DFT results

crystal & symmetry & case & theory & result & measured \\
\hline
rock salt calcium sulphide & Fm$\bar{3}$m & at 3 GPa & PET-OMAD-S (machine-learned potential) & average volume per atom 21.3 Å3/atom & CaS (Fm-3m) at ambient pressure: volume = 23.03 Å³/atom (diffraction) \\
NaAuSO$_4$ & C2/c & - & r²SCAN & crystal density 5.16 g/cm^3; cohesive energy (E$_{coh}$) 3.99 eV atom⁻¹ & - \\
MoTe$_2$:Ti (N_Ti = 10^16.5 cm⁻³, T$_{growth}$ = 725 °C, anion share = 1) & - & - & HSE06 defect energies with mass action & log₁₀(p/cm⁻³) 16.48 & - \\
MoSTe & Cm & 2D sheet, 1 layer & MACE-MPA-0+D3(BJ) (machine-learned potential) & cleavage energy E$_{cl}$ 0.52 J/m² & - \\
Ti5ON4 & I4/m & - & PBE & average volume per atom 9.7 Å3/atom & - \\
ScIrZn$_2$ & Fm$\bar{3}$m & - & PBE & crystal density 9.92 g/cm^3; energy relative to competing phases 75 meV per atom; cohesive energy (E$_{coh}$) 3.89 eV atom⁻¹; electronic density of states at the Fermi level N(E$_F$) 0.65 per eV per atom & - \\
NaTl-type LiZn & - & +1.8% shear strain between [001] and [110] & PBE & theoretical VBM–CBM gap 0.00 eV & - \\
α-NiS & P63/mmc & - & MACE-MPA-0 (machine-learned potential) & C44 19.72 GPa; VRH Poisson's ratio 0.401; polycrystalline longitudinal sound velocity 5.556 km s⁻¹; speed of sound (shear waves, polycrystal) 2.256 km s⁻¹; Debye temperature (elastic) 319.7 K & Debye temperature = 373 K (calorimetric, low-temperature heat capacity) \\